First-principles data

With DFT (r2SCAN), we obtain for the (131) facet of orthorhombic Ca2GeO4 (dicalcium germanate) (space group Cmc21) a surface formation energy of 0.71 J m-2.
Calculations on orthorhombic V-Mn-Ni-Ir compound VMnNiIr (space group Pmmm) with DFT (r2SCAN) yield a stiffness matrix element C11 of 266 GPa, a stiffness matrix element C12 of 179 GPa, a stiffness matrix element C13 of 146 GPa, a stiffness matrix element C22 of 319 GPa, a stiffness matrix element C23 of 159 GPa and a stiffness matrix element C33 of 244 GPa.
Calculations on a Co substitutional on Zn (site 2 of 3) in zinc orthosilicate-V (substituted fraction x = 1/8) with optB88-vdW yield a calculated HOMO-LUMO gap of 0.300 eV.
Calculations on trigonal Al2As2BiIn (space group P3m1) (at the lattice parameters of InAl2As2Sb) with DFT (PBEsol) (remark: without LO-TO splitting) yield a top zone-centre optical mode of 363 cm^-1.
Calculations on an isolated sheet of rhombohedral C2F6O6S2Zn (space group R-3) (1 ML) with rVV10 yield a cleavage energy Ecl of 0.17 J m-2.
Calculations on monoclinic C8H2O4F4·2H2O (space group P21/c) with r²SCAN+rVV10 yield an effective mass of electrons of 6.20 m₀.
With DFT (r2SCAN), we obtain for h-zirconium ruthenium phosphide a mean Bader effective charge QB of Zr of 1.66 e, a mean Bader effective charge QB of Ru of -0.49 e and a mean Bader effective charge QB of P of -1.17 e.
With Boltzmann equation in PET-MAD, on a structure that the potential relaxed and DFT didn't, with Ta's mass set to 50.9, we obtain for orthorhombic magnesium tantalum nitride Mg2TaN3 (space group Cmc21) (temperature: 300, mass of: Ta, mass: 50.9) a proportion of lattice thermal conductivity due to intermode tunnelling at 300 K (Boltzmann transport, ML interatomic potential, modified mass for one element) of 0.63 %, a 4ph share of the total scattering rate of heat-carrying phonons at 300 K (phonon BTE with an ML potential, mass substitution on one element) of 3.1 %, a mean free path above which phonons carry half of the heat at 300 K (Boltzmann transport equation, machine-learned potential, altered mass for one element) of 99.4 nm, a lattice thermal conductivity along the a axis at 300 K from the Boltzmann transport equation using a machine learning interatomic potential, with the mass of one element altered of 39.28 W/mK, a BTE-calculated LTC along the b axis at 300 K using a machine-learned force field with one element assigned a different mass of 45.40 W/mK and a lattice thermal conductivity along the c axis at 300 K (BTE, machine-learning potential) with the atomic mass of one element changed of 57.53 W/mK.
Calculations on triclinic C32H36Br2N4 (space group P-1) with r²SCAN+rVV10 shifted to the HSE06 gap yield a n∞ of 2.18, an optical permittivity ε_opt of 4.77, a long-wavelength birefringence of 0.913, a Δn(589 nm) of 0.906, a photon energy hν at the 1 per micron onset of direct absorption of 1.67 eV and a calculated blueshift of the absorption onset from the bandgap of 0.14 eV.
Calculations on tetragonal CuN2P (space group I-42d) (uniaxially strained by -1.6% along [001]) with hybrid DFT (HSE06) yield a calculated direct band gap of 3.761 eV, a median photon energy hν for optical transitions of 10.16 eV, an elastic strain energy of 1.650 meV per atom and an applied uniaxial stress (σ > 0 for tension) of -3.243 GPa.
With r²SCAN+U and HSE06, we obtain for orthorhombic strontium nickel fluoride SrNiF4 (space group Cmc21) a stiffness matrix element C44 of 15.1 GPa, a stiffness matrix element C55 of 47.8 GPa and a stiffness matrix element C66 of 29.5 GPa.
With DFT (r2SCAN), we obtain for cubic Sc-Hf-Mn compound ScHfMn4 (space group F-43m) a 450 nm reflectance of 50 %, a 550 nm reflectance of 52 %, a 633 nm reflectance of 57 % and a 650 nm reflectance of 58 %.
Calculations on monoclinic titanium zirconium tin sulfide Ti2ZrSnS8 (space group Cm) with rVV10 yield a Sn–neighbour distance averaged over the 6 closest atoms of 2.595 Å and a Zr–neighbour distance averaged over the 6 closest atoms of 2.577 Å.
Calculations on monoclinic calcium palladium oxide Ca2Pd3O8 (space group C2/m) with DFT (r2SCAN) yield a per-axis rms displacement of Ca atoms from equilibrium at 298 K of 0.079 Å, a per-axis rms displacement of Pd atoms from equilibrium at 298 K of 0.062 Å and a per-axis rms displacement of O atoms from equilibrium at 298 K of 0.082 Å.
With r²SCAN+rVV10 shifted to the HSE06 gap, we obtain for orthorhombic C2H6N4O4PRb (space group Fdd2) a n∞ of 1.62, an optical permittivity ε_opt of 2.63, a refractive index at 589 nm of 1.64, a long-wavelength birefringence of 0.102, a Δn(589 nm) of 0.109 and an Abbe's number of 56.
Calculations on orthorhombic potassium silver antimonide K2AgSb (space group Cmcm) with r²SCAN+rVV10 yield an average volume per atom of 33.3 A^3/atom. As measured, K2AgSb (C2221) has a volume of 33.97 Å³/atom (diffraction).
Calculations on monoclinic BrCl2OSb (space group C2/m) with HSE06+D3(BJ) yield an average volume per atom of 23.5 A^3/atom.
Calculations on monoclinic copper manganese rhodium oxide CuMnRhO6 (space group C2/c) with r²SCAN+U yield a ΔE_hull of 145 meV per atom and a density of 5.77 g/cm^3.
Calculations on triclinic C26H36Al2Cl6N2 (space group P-1) with r²SCAN with spin–orbit coupling yield a r²SCAN bandgap including SOC of 1.13 eV.
With r²SCAN+rVV10, we obtain for Y8Sn3SbTe4 (space group R-3m) a mean Bader effective charge QB of Y of 1.70 e, a mean Bader effective charge QB of Sn of -1.99 e, a mean Bader effective charge QB of Sb of -1.82 e and a mean Bader effective charge QB of Te of -1.45 e.
Calculations on orthorhombic palladium bismuth phosphide Pd3BiP (space group Imma) with DFT (r2SCAN) yield a perceptual lightness L* of 78, a CIELAB a* of -2, a colour coordinate b* of 0.00 and a CIELAB chroma of 2.
With r²SCAN with HSE06 band edges, we obtain for a F substitutional on O in orthorhombic barium platinum titanium oxide Ba4PtTi2O10 (space group Cmce) (8f lattice site located at 0, 0.23, 0.35) an E(+/-) - E_VBM of 2.53 eV and an E_CBM - E(+/-) of 1.18 eV.
Calculations on orthorhombic scandium tantalum cobalt antimonide ScTaCo2Sb2 (space group Pmn21) with r²SCAN with spin–orbit coupling yield a valence-band spin splitting of 0.00 meV, a linear-in-k valence-band spin-splitting parameter of 0.11 eV Å, a CB spin splitting of 0.00 meV and a spin-splitting coefficient αCB of 0.13 eV Å.
With HSE06 with spin–orbit coupling, we obtain for the junction between Si0.5Ge0.5 and Si0.90625Sn0.09375, strained to Si0.5Ge0.5 (001) a conduction-band offset (Si0.90625Sn0.09375 minus Si0.5Ge0.5) of -0.250 eV, a valence-band offset (Si0.5Ge0.5 minus Si0.90625Sn0.09375) of 0.121 eV, a calculated Eg(Si0.5Ge0.5) of 0.968 eV and a calculated Eg(Si0.90625Sn0.09375) of 0.839 eV.